DFT results

Formula & Space group & Case & experiment & Theory & Remark & Calculated band gap [eV] \\
\hline
FeSi-type RuGe & - & - & band gap 0.15 eV (B20 cubic, ceramic, electrical resistivity) & revPBE & - & 0.1 \\
Nd3Ga3Ge2O10S3 & P-62c & on the r2SCAN structure & - & DD-RSH-CAM & 4f levels left out & 5.7 \\
RbK2TeF & P4/mmm & - & - & HSE06 & - & 3.2 \\
gold(III) chloride (AuCl3) & P2_1/c, monoclinic & - & - & r2SCANh & - & 2.3 \\
silver rhodium fluoride Ag3RhF6 & P2_1/c, monoclinic & - & - & HSE06 & - & 3.0 \\
NiAs-type SnCu & P63/mmc & +3% shear strain between [0001] and [11-20] & - & optB88-vdW & - & 0.0 \\
Cs2NiVS4 & C2/c & - & - & HSE06 & - & 2.1 \\
rock salt mercury selenide & - & at 4.5 GPa & HgSe (F-43m) at ambient pressure: band gap 0.0 eV (zero-gap material) & LDA & - & 0.0 \\